Simulation summary

When BiFeO3 (bismuth iron oxide) (P4mm) is calculated with r2SCAN+U+rVV10, the total magnetic moment per atom is 0.00 μB per atom. Measurements on BiFeO3 (perovskite) find a saturation moment per atom of 0.01 μB (in a saturating field, 5 K, weak ferromagnetism of canted antiferromagnet, epitaxial film, SQUID magnetometry).
When hexagonal gallium monophosphide is calculated with EV93, the m_e* is 0.21 mₑ. When GaP (zincblende, F-43m) is measured, the electron mass is 0.35 m_e (X minimum).
When CdZn3Se2STe (Cm) is calculated with DFT-r2SCAN, the calculated E_g^dir is 1.329 eV.
We ran DFT-r2SCAN on MgSiO3 (magnesium metasilicate) (P6_3/mmc) and found that its ε_∞ (r2SCAN) is 3.10. In the lab, MgSiO3 (Pbca) shows an electronic permittivity of 2.69 (along b, 60 K, polarised infrared reflectance).
We ran DFT-HSE06 on Ca substituting for Pd in PdIn (Pm-3m) (1 in 16) and found that its density of electronic states g(E) within roughly 0.4 eV on either side of the Fermi level is 0.299 states/eV per atom.
We ran r2SCAN+rVV10 on Ba3InS4Cl (I4/mcm) and found that its indium electric field gradient (V_zz) is -4.53 ×10²¹ V/m², its asymmetry parameter η of the In EFG tensor is 0.00, its In quadrupolar coupling constant C_Q (absolute value) is 84.6 MHz, its highest pure quadrupole resonance frequency of indium is 14.1 MHz, its sulfur electric field gradient (V_zz) is 7.37 ×10²¹ V/m² and its asymmetry parameter η of the S EFG tensor is 0.14.
When LaB7C (P-6m2) is calculated with WC, the formation energy is 0.43 eV atom⁻¹.
We ran r2SCAN+SOC on holes in SmTe2 (P4/nmm) (remark: The undoped crystal's own electrons and holes change the coefficient by 10 μV/K or more up to 10²⁰ per cm³ at 300 K, up to 10²¹ at 600 K and up to 10²¹ at 900 K, and the second set's often at heavier doping and lower temperature too. Those values hang on the overlap, and on giving electrons and holes the same relaxation time. r2SCAN can close a real gap) and found that its thermoelectric power at 900 K and a carrier density of 1e+18 cm⁻³ is 2 μV/K, its thermoelectric power at 900 K and a carrier density of 1e+19 cm⁻³ is 2 μV/K, its thermoelectric power at 900 K and a carrier density of 1e+20 cm⁻³ is 2 μV/K and its thermoelectric power at 900 K and a carrier density of 1e+21 cm⁻³ is 0 μV/K.